Simulation summary

vacancy-ordered double perovskite Cs2TiCl6 by GGA-PBEsol -> lowest optical phonon at the zone centre (negative if imaginary) 49.35 cm⁻¹
LaB6 (Pm-3m) by PET-OMAD-S (machine-learned potential) -> lowest optical phonon at the zone centre (negative if imaginary) -352.4 cm⁻¹
NiSi2 (Fm-3m), at 2 GPa by r²SCAN -> lowest optical phonon at the zone centre (negative if imaginary) 325.9 cm⁻¹, electron-phonon coupling constant λ 0.264, electrons' mean free path at 300 K 14.60 nm
TaNbN (P4/nmm) by PET-OMAD-S (machine-learned potential) -> lowest optical phonon at the zone centre (negative if imaginary) 97.63 cm⁻¹
B3 BeTe, under biaxial strain of +3.6% in the (110) plane by GGA-PBEsol -> lowest optical phonon at the zone centre (negative if imaginary) 420.0 cm⁻¹, mean lattice thermal conductivity at 300 K 54.02 W/(m K), mean lattice thermal conductivity at 300 K with a single isotope of each element 84.32 W/(m K)
B13Si2 (R-3m) by GGA-PBE -> lowest optical phonon at the zone centre (negative if imaginary) -234.3 cm⁻¹
Y2Sc2InN5 (Cm) by PET-OMat-S (machine-learned potential) -> lowest optical phonon at the zone centre (negative if imaginary) 109.3 cm⁻¹
rock-salt LaTe (Fm-3m), under biaxial strain of -3% in the (111) plane by GGA-PBEsol -> lowest optical phonon at the zone centre (negative if imaginary) 156.7 cm⁻¹, resistivity from phonons at 300 K (in the basal plane) 20.39 μΩ cm, resistivity from phonons at 300 K (along c) 20.44 μΩ cm, electron-phonon coupling constant λ 0.338, electrons' mean free path at 300 K 7.214 nm [measured: unstrained LaTe (NaCl type, Fm-3m): resistivity = 50 μΩ cm]
Al (I4_1/amd) by GGA-PBEsol -> lowest optical phonon at the zone centre (negative if imaginary) 27.32 cm⁻¹
GeS (R3m) by AM05 -> lowest optical phonon at the zone centre (negative if imaginary) 103.3 cm⁻¹
cristobalite-like BPO4 by GGA-PBE -> lowest optical phonon at the zone centre (negative if imaginary) 228.4 cm⁻¹
InP, under biaxial strain of +1% in the (111) plane by GGA-PBEsol -> lowest optical phonon at the zone centre (negative if imaginary) 288.7 cm⁻¹, mean lattice thermal conductivity at 300 K 64.25 W/(m K), lattice thermal conductivity across the c axis at 300 K 64.02 W/(m K), lattice thermal conductivity along the c axis at 300 K 64.72 W/(m K), mean lattice thermal conductivity at 300 K with a single isotope of each element 64.89 W/(m K) [measured: InP (F-43m): thermal conductivity = 0.68 W/(cm K), or 68 W/(m K) (300 K, n-type); InP (zincblende, F-43m): thermal conductivity = 0.67 W/(cm K) (300 K, n-type, 7e15 to 2e17 cm-3, macrocrystalline); unstrained InP (cubic, F-43m): thermal conductivity = 68 W/(m K) (300 K)]
hcp Tl by GGA-PBE -> lowest optical phonon at the zone centre (negative if imaginary) 31.05 cm⁻¹
cubic double perovskite Ba2ZnWO6, at 2 GPa by GGA-PBEsol -> lowest optical phonon at the zone centre (negative if imaginary) 104.8 cm⁻¹, mean lattice thermal conductivity at 300 K 4.515 W/(m K), mean lattice thermal conductivity at 300 K with a single isotope of each element 4.543 W/(m K)
SiC7 (P-43m), +0.8% biaxial strain in the (001) plane by PET-OMat-S (machine-learned potential) -> lowest optical phonon at the zone centre (negative if imaginary) 519.5 cm⁻¹
MgZn2SSe2 (I-4m2) by PET-OMat-S (machine-learned potential) -> lowest optical phonon at the zone centre (negative if imaginary) 64.76 cm⁻¹, mean lattice thermal conductivity at 300 K 11.65 W/(m K), lattice thermal conductivity across the c axis at 300 K 13.20 W/(m K), mean lattice thermal conductivity at 300 K with a single isotope of each element 12.14 W/(m K)
alpha-NiS (P6_3/mmc) by LDA -> lowest optical phonon at the zone centre (negative if imaginary) 101.3 cm⁻¹
MgAgBi (F-43m) by LDA -> lowest optical phonon at the zone centre (negative if imaginary) 124.0 cm⁻¹
Zr2HfCN2 (I4/mmm) by r²SCAN -> lowest optical phonon at the zone centre (negative if imaginary) 159.6 cm⁻¹
BeCdSSe (P3m1) by MACE-MPA-0 (machine-learned potential) -> lowest optical phonon at the zone centre (negative if imaginary) 90.28 cm⁻¹
GeO2 (I4_1/amd) by GGA-PBEsol -> lowest optical phonon at the zone centre (negative if imaginary) 191.4 cm⁻¹, mean electronic relative permittivity 4.038, mean lattice thermal conductivity at 300 K 31.29 W/(m K), lattice thermal conductivity across the c axis at 300 K 32.44 W/(m K), mean lattice thermal conductivity at 300 K with a single isotope of each element 32.24 W/(m K), long-wavelength refractive index (mean over directions) 2.010 [measured: GeO2 (P42/mnm): electronic permittivity = 4.1 (in the basal plane), thermal conductivity = 52.9 W/(m K) (film, 1100 nm, along c, 300 K, time-domain thermoreflectance); GeO2 (amorphous): refractive index = 1.607 (at 589 nm)]
Ir2GeSi (Fm-3m) by SevenNet-0 (machine-learned potential) -> lowest optical phonon at the zone centre (negative if imaginary) -131.2 cm⁻¹
ZrMoNb2N4 (P-6m2) by PET-OMAD-S (machine-learned potential) -> lowest optical phonon at the zone centre (negative if imaginary) 116.0 cm⁻¹
BeZnS2 (P3m1) by WC -> lowest optical phonon at the zone centre (negative if imaginary) 108.1 cm⁻¹